Computed values

Formula  Symmetry  Case  Theory  Remark  Result  expt.
monoclinic Rb2Ir3NbO12  C2, No. 5  193Ir Mössbauer parameters  DFT (r2SCAN)  -  average isomer shift relative to Ir metal 0.47 mm/s  -
trigonal MgCd2Zn3S6  P3m1, No. 156  ε_biax = +1% in the (11-20) plane  evGW@r2SCAN  -  computed Eg 2.96 eV  -
monoclinic Ti3Nb2Co2  C2/m, No. 12  -  DFT (r2SCAN)  -  plasma energy 2.96 eV; vF,rms 2.96 ×10⁵ m/s; ρ0λ product 17.7 ×10⁻¹⁶ Ω m²; min. plasma freq. 2.12 eV; maximum plasma frequency 3.45 eV; resistivity scaling figure of merit ρλ for the best axis 13.9 ×10⁻¹⁶ Ω m²  -
triclinic Ti5O9  P1, No. 1  -  r2SCAN+U  -  B0 192 GPa  -
BaZr4(PO4)6  R-3  -  DFT (r2SCAN)  -  electronic dielectric constant 2.90; ε0 − ε∞ 8.23; index of refraction 1.70; birefringence 0.024; reflectance in the transparent region below the gap 0.068; clamped-ion polarisability 48.4 Å³ per formula unit  -
L21 Ru2TiGe  -  -  r2SCAN with spin–orbit coupling  The undoped crystal's own electrons and holes change the coefficient by 10 μV/K or more up to 10¹⁹ per cm³ at 300 K, up to 10¹⁹ at 600 K and up to 10²⁰ at 900 K, and the second set's often at heavier doping and lower temperature too. Those values hang on the gap, and on giving electrons and holes the same relaxation time. HSE06 gives these bands a gap of 0.69 eV  S_undoped(300 K) 80 uV/K; S_undoped(600 K) 75 uV/K; S_undoped(900 K) 73 uV/K  -
rhombohedral GeIn2Te4  R3m, No. 160  -  r2SCAN+rVV10  -  ρ_calc 6.442 g/cm³; nearest-neighbor distance averaged over all atoms 2.889 Å; lattice parameter a 4.195 Å; c lattice constant 41.23 Å; mean In-site bond distance (CN = 6) 2.998 Å  -
Mn4CuAl5  P4/mmm  neutral Mn vacancy (site 2 of 2), 40-atom cell  DFT (r2SCAN)  -  avg. 1NN radial relaxation around the defect (+ outward, − inward) -0.007 Å; maximum displacement of a host atom from its unrelaxed position 0.051 Å  -
(C2H5N4)(NO3)  Cc  -  r2SCAN+rVV10 shifted to the HSE06 gap  -  refractive index (589 nm, 33° from c) 1.56; refractive index along the b axis at 589 nm 1.70; refractive index at 589 nm for light polarized at 25° to a 1.75  -
monoclinic La2Mn2Ge2N  C2/m, No. 12  -  DFT (r2SCAN)  -  first-neighbor distance r(Mn–N) 1.93 Å; first-neighbor distance r(Mn–Ge) 2.55 Å; first-neighbor distance r(La–N) 2.71 Å  -
cubic Ba6Ge2ON  Fm-3m, No. 225  -  r2SCAN+rVV10  -  reflectivity at 450 nm 37 %; reflectivity at 550 nm 33 %; reflectivity at 633 nm 31 %; reflectivity at 650 nm 31 %  -
monoclinic TiRhSn  Cm, No. 8  -  DFT (r2SCAN)  -  5p orbital population per Sn atom (occupied states) 3.0; barycentre of the filled part of the Sn 5p band referenced to the valence band edge Ev -3.10 eV  -
chalcopyrite AgInS2  I-42d  interstitial Ag, in the growth that favours it most  r2SCAN with HSE06 band edges  -  formation energy (charge +1, Fermi level at VBM) -0.11 eV; formation energy (charge 0, Fermi level at VBM) 1.33 eV  -
monoclinic ordered BeSiAs0.5P1.5  C2, No. 5  vanadium dopant on a beryllium site  r2SCAN with HSE06 band edges  further charges may be stable  zero-phonon line for hole capture in charge state 0 1.21 eV; dFC (hole capture, initial charge state 0) 0.17 eV; mean phonon energy ħω for hole capture at q = 0 35 meV; lower bound on the HR factor for hole capture at charge 0 4.8; classical nonradiative hole-trapping barrier (defect charge 0 before capture) 1.59 eV; photoluminescence peak energy for radiative recombination of a valence-band hole with the defect in charge state 0 1.04 eV  -
Pm-3m Mg3NF3(100)/Cmc21 Sr2Nb2O7(010) interface  -  -  r2SCAN+rVV10  -  work of interfacial separation 0.88 J/m²; shortest film–substrate distance 2.05 Å; interface dipole -0.25 eV  -
stumpflite (PtSb)  -  -  PET-OMat-S (machine-learned potential)  -  B0 118 GPa  -
half-Heusler HoPdBi  -  p-type conduction  r2SCAN with spin–orbit coupling  The undoped crystal's own electrons and holes change the coefficient by 10 μV/K or more up to 10¹⁹ per cm³ at 300 K, up to 10²⁰ at 600 K and up to 10²⁰ at 900 K, and the second set's often at heavier doping and lower temperature too. Those values, of which some even have their sign reversed, hang on the gap, and on giving electrons and holes the same relaxation time. In the DFT code and without spin-orbit coupling, HSE06 gives these bands a gap of 0.15 eV  Seebeck coefficient α for a doping density of 1e+18/cm³ at 600 K -38 uV/K; Seebeck coefficient α for a doping density of 1e+19/cm³ at 600 K -3 uV/K; Seebeck coefficient α for a doping density of 1e+20/cm³ at 600 K 104 uV/K  -
NbW6Mo5  Immm  -  DFT (r2SCAN)  -  shear modulus G 139 GPa; elastic modulus 359 GPa; Poisson's ratio (μ) 0.29; ρ_calc 14.6 g/cm³; B 288 GPa; Ranganathan–Ostoja-Starzewski anisotropy index 0.12  -
monoclinic RhAu2Sn4  C2/m, No. 12  -  DFT (r2SCAN)  -  5p orbital population per Sn atom (occupied states) 2.5; EF-referenced center of mass of the occupied Sn 5p partial DOS -3.17 eV  -
tetragonal BaMg2Cd3  P4/mmm, No. 123  -  hybrid DFT (HSE06)  without LO-TO splitting  highest optical phonon frequency at Γ 183 1/cm  -
monoclinic C16H14Cl2N2O2  P21/c, No. 14  -  r2SCAN+rVV10  -  energy above the ground-state hull 248 meV atom⁻¹; cohesive energy 5.02 eV per atom; ρ_calc 1.58 g/cm³  -
Sr3Ni2O5  Cmmm  -  DFT (r2SCAN)  -  density of electronic states g(E) within roughly 0.2 eV on either side of the Fermi level 0.395 states/eV per atom; largest single-site spin moment (m_max) 0.047 μ_B  -
4H-silicon carbide  -  H_i diffusion, singly positive  hybrid DFT (HSE06)  this method missed its lab check  migration barrier in the (0 0 1) plane 0.57 eV  -
monoclinic Ag6Si2O7 (silver pyrosilicate)  P21, No. 4  -  DFT (r2SCAN)  -  first-neighbor distance r(Si–O) 1.62 Å; first-neighbor distance r(Ag–O) 2.14 Å  -
BaAs2O6  P63/mcm  -  DFT (r2SCAN)  -  Ba root mean square displacement (1D RMSD) at 0 K 0.036 Å; As root mean square displacement (1D RMSD) at 0 K 0.033 Å; O root mean square displacement (1D RMSD) at 0 K 0.053 Å  -
rhombohedral NiMn2F6  R3, No. 146  -  r2SCAN+U  -  maximum local moment m_max 4.26 μ_B; volume magnetization μ0M 0.19 T; min(E_non-FM) − EFM -15 meV per magnetic atom  -
trigonal MgLaPt  P31m, No. 157  neutral nitrogen at an interstitial site (N_i), 27 atoms per supercell, pure elements as reference  SCAN+rVV10  doubtful: it includes the strain energy of another functional's geometry  E_form -1.29 eV  -
zincblende mercuric telluride  -  -  vdW-DF3-opt1  -  average volume per atom 35.3 Å³/atom  volume 33.50 Å³/atom (diffraction)
rhombohedral BeTe (beryllium telluride)  R-3m, No. 166  -  rev-vdW-DF2  -  min. optical phonon freq. at Γ (imag. as negative) 37.61 1/cm; κl,avg (300 K) 17.11 W/mK; in-plane (⊥ c) lattice thermal conductivity at 300 K 24.65 W/mK; phonon thermal conductivity along the c-axis at 300 K 2.019 W/mK; mean phonon thermal conductivity κph at 300 K, excluding phonon-isotope scattering 18.42 W/mK  -
rhombohedral In2GaCrO6  R3, No. 146  -  r2SCAN+U  -  C15 -11.0 GPa  -
Cu24MgAl7S32  Cmm2  -  DFT (r2SCAN)  -  average volume per atom 18.0 Å³/atom  -
monoclinic ScBiO3  Cc, No. 9  uniaxial [001] strain of +1.5%  DFT (r2SCAN)  -  computed Eg 3.13 eV  -